How well do first-principles methods describe MnAl2O4 spinel?

Highest zone-center phonon (calculated without LO-TO splitting): calculated: r2SCAN+U 780 cm⁻¹; PBEsol+U 754 cm⁻¹ | measured: 775 cm⁻¹ (single crystal, Raman)
C12: calculated: r2SCAN0 175 GPa; r2SCAN+U 162 GPa; PBE0 164 GPa; MS2 159 GPa; r2SCAN+D4 165 GPa; hybrid DFT (HSE06) 164 GPa; rev-vdW-DF2 148 GPa; optB86b-vdW 150 GPa; BLYP 135 GPa; DFT (LDA) 166 GPa; DFT (PBE) 143 GPa; DFT (PBEsol) 153 GPa; r2SCAN+rVV10 165 GPa; DFT (r2SCAN) 162 GPa | measured: 164.8 GPa (single crystal, Brillouin scattering)
Thermal expansion at 300 K: calculated: r2SCAN+U, quasi-harmonic to first order 5.7 10⁻⁶/K; r2SCAN+U 5.8 10⁻⁶/K | measured: 7.18 10⁻⁶/K (298 to 1273 K)
Shear modulus: calculated: DFT (PBEsol) 75.6 GPa; r2SCAN+D4 82.8 GPa; r2SCANh 85.4 GPa; BEEF-vdW 76.2 GPa; RPBE 73.7 GPa; PBE+U 78.9 GPa; AM05 76.1 GPa; hybrid DFT (HSE06) 85.7 GPa; DFT (r2SCAN) 83 GPa; SCAN 83.4 GPa; vdW-DF3-opt2 76.3 GPa; PBE0 85.7 GPa; DFT (LDA) 77.5 GPa; DFT (PBE) 75.1 GPa | measured: 88.7 GPa (single crystal, Brillouin scattering)
C11: calculated: r2SCANh 283 GPa; DFT (PBEsol) 269 GPa; r2SCAN+rVV10 280 GPa; LAK 279 GPa; DFT (PBE) 253 GPa; vdW-DF3-opt2 265 GPa; PBE0 276 GPa; hybrid DFT (HSE06) 275 GPa; BLYP 246 GPa; RPBE 237 GPa; r2SCAN+U 273 GPa; MS2 273 GPa; DFT (r2SCAN) 277 GPa; DFT (LDA) 295 GPa | measured: 271.3 GPa (single crystal, Brillouin scattering)
Density: calculated: DFT (PBEsol) 4.19 g/cm³; hybrid DFT (HSE06) 4.18 g/cm³; DFT (PBE) 4.072 g/cm³; SCAN 4.2 g/cm³; r2SCAN+rVV10 4.2 g/cm³; r2SCAN+U 4.15 g/cm³; DFT (r2SCAN) 4.17 g/cm³; r2SCAN+U+rVV10 4.18 g/cm³ | measured: 4.077 g/cm³ (spinel, calculated from cell)
Heat capacity at 300 K: calculated: r2SCAN+U, quasi-harmonic to first order, at constant pressure, with the electrons' part, if any 121.8 J/(K mol MnAl2O4) | measured: 124.63 J/(mol K) (heat capacity, 298 K); 30.2 cal/(mol K) (heat capacity, spinel, 298 K)
Lattice constant a: calculated: DFT (LDA) 8.093 Å; LAK 8.236 Å; r2SCAN+rVV10 8.179 Å; PBE0 8.192 Å; vdW-DF-cx 8.213 Å; BLYP 8.327 Å; DFT (r2SCAN) 8.189 Å; SCAN 8.179 Å; r2SCAN0 8.152 Å; PBE+U 8.3 Å; revTPSS 8.223 Å; DFT (PBEsol) 8.184 Å; B3LYP 8.243 Å; DFT (PBE) 8.263 Å | measured: 8.258 Å (galaxite, spinel, 298 K, X-ray diffraction); 8.26 Å (spinel)
Curie-Weiss temperature: calculated: DFT (r2SCAN) -158 K | measured: -156 K (cubic)
Formation energy: calculated: BEEF-vdW -2.628 eV/atom; rVV10 -2.725 eV/atom; B3LYP -3.033 eV/atom; RPBE -2.399 eV/atom; vdW-DF-cx -2.689 eV/atom; MS2 -2.724 eV/atom; DFT (LDA) -2.811 eV/atom; DFT (PBE) -2.535 eV/atom; hybrid DFT (HSE06) -2.84 eV/atom; DFT (PBEsol) -2.603 eV/atom; r2SCAN0 -3.065 eV/atom; PBE0 -2.858 eV/atom; DFT (r2SCAN) -2.933 eV/atom; HSEsol -2.933 eV/atom | measured: -2100 kJ/mol, or -3.11 eV/atom (formation enthalpy, 298 K, thermochemical tables); -501.4 kcal/mol, or -3.106 eV/atom (formation enthalpy, spinel, 298 K); -2100.4 kJ/mol, or -3.1099 eV/atom (formation enthalpy, cubic, 298 K); -2100 kJ/mol, or -3.1098 eV/atom (formation enthalpy, 298 K)